Simulation summary

r2SCAN with the coupling to phonons predicts that orthorhombic La-Cu-Al compound LaCu3Al2 (space group No. 65) has an electronic specific heat coefficient γ calculated with r2SCAN of 7.66 mJ/(mol K²). When Be (P63/mmc) at ambient pressure is measured, the resistivity is 3.21 μΩ cm (in the basal plane, 293 K, critical evaluation of published data). DFT-PBEsol predicts that Be (space group P63/mmc) (at 10 GPa) (remark: doubtful) has a ρab (phonon-limited, 300 K) of 2.534 μΩ·cm. DFT-r2SCAN predicts that NbV2O6 (space group C2/m) has a mass per unit volume of 5.09 g/cm3, a cohesive energy of 6.40 eV atom⁻¹ and a D(EF) of 0.26 per eV per atom. DFT-r2SCAN predicts that hexagonal titanium niobium sulfide TiNbS2 (space group No. 187) has a mass per unit volume of 5.59 g/cm3, a decomposition energy ΔEd (compound minus competing phases) of 32 meV/atom, a cohesive energy of 5.62 eV atom⁻¹ and a D(EF) of 0.59 per eV per atom. PBE+D3 gives trigonal AlGa5P3Sb3 (space group No. 156) a calculated E_gap (HOMO-LUMO) of 0.000 eV. r2SCAN+D4 gives triclinic Si3N2H7Br7 (space group No. 1) a magnetic moment per atom of 0.00 Bohr magnetons per atom. r2SCAN+rVV10 gives orthorhombic TiOF2 (space group No. 63) a formation energy per atom of -3.55 eV atom⁻¹. optB86b-vdW predicts that PbSb (space group Fm-3m) has a mean atomic volume of 31.6 Å^3/atom.